{"formula": "Ba1 N8 O1 Si6", "sg": "Imm2", "case": "V_Ba", "xc": "r²SCAN with HSE06 band edges", "ε(2-/1-) − Ev [eV]": 1.69, "Ec − ε(2-/1-) [eV]": 3.93}
{"formula": "In2 La1 Ru1", "sg": "Cmcm", "xc": "r2SCAN meta-GGA", "product of resistivity and electron mean free path along the least favourable axis [×10⁻¹⁶ Ω m²]": 54.1}
{"formula": "Hf1 O4 Ti1", "sg": "I41/amd", "case": "(310) facet", "xc": "r2SCAN meta-GGA", "γ_surf [J/m2]": 1.02}
{"formula": "Ge2 Hf1 O8 Zr1", "sg": "I-4m2", "xc": "r2SCAN meta-GGA", "phonon free energy Fph(50 K) [meV atom⁻¹]": 75, "phonon free energy Fph(100 K) [meV atom⁻¹]": 74, "phonon free energy Fph(200 K) [meV atom⁻¹]": 66, "phonon free energy Fph(298 K) [meV atom⁻¹]": 51, "phonon free energy Fph(600 K) [meV atom⁻¹]": -29, "phonon free energy Fph(1000 K) [meV atom⁻¹]": -189}
{"formula": "Cr1 K1 S4 Sn1", "sg": "Pm", "case": "at T = 300 K", "xc": "r2SCAN meta-GGA", "median mean free path Λ of thermal energy carriers [nm]": 30, "v_median of heat-carrying phonons [km s⁻¹]": 2.9, "τ_median of heat-conducting phonons [ps]": 9.4}
{"formula": "Ge1 K2 S5 Ti1", "sg": "Cmc21", "xc": "r²SCAN+rVV10 shifted to the HSE06 gap", "computed E_onset − Eg [eV]": 0.58, "lowest photon energy with direct absorption coefficient α_dir ≥ 10 μm⁻¹ [eV]": 3.11, "α at 589 nm (direct transitions only) [per μm]": 0.50, "theoretical maximum power conversion efficiency of a 0.5 μm thick solar cell from direct absorption [%]": 13.7}
{"formula": "Cu1 Hf1 Pt1 Ru1", "sg": "Pmmm", "xc": "r2SCAN meta-GGA", "hafnium 5d density of states at the Fermi energy per eV per hafnium atom": 0.33, "ruthenium 4d density of states at the Fermi energy per eV per ruthenium atom": 1.64, "platinum 5d density of states at the Fermi energy per eV per platinum atom": 0.41, "copper 3d density of states at the Fermi energy per eV per copper atom": 0.27}
{"formula": "Al1 Cu1 La1", "sg": "Pnma", "xc": "r2SCAN meta-GGA", "incompressibility [GPa]": 58}
{"formula": "Cu1 Fe1 S2", "sg": "I-42d", "expt.": "volume 18.22 Å³/atom (diffraction)", "xc": "DFT (PBE)", "average volume per atom [Å³/atom]": 18.0}
{"formula": "Cu3 Mg4", "sg": "P6/mmm", "xc": "r2SCAN meta-GGA", "electric field gradient Vzz at Cu [×10²¹ V/m²]": -4.18, "quadrupole asymmetry parameter for copper": 0.86, "Cu NQCC (absolute value) [MHz]": 22.2, "highest Cu NQR frequency [MHz]": 12.4}
{"formula": "In1 Sb1 Se1", "sg": "Cm", "case": "at T = 300 K", "xc": "r²SCAN+rVV10", "percentage ratio of third-order to harmonic forces under classical thermal sampling": 18, "4ph percentage of the scattering rate of heat-carrying modes": 16, "Wigner coherence term as a percentage of total κL": 1}
{"formula": "Cd1 Hg1 Mg2 S4", "sg": "I-42m", "xc": "r2SCAN meta-GGA", "effective longitudinal optical phonon frequency [meV]": 32}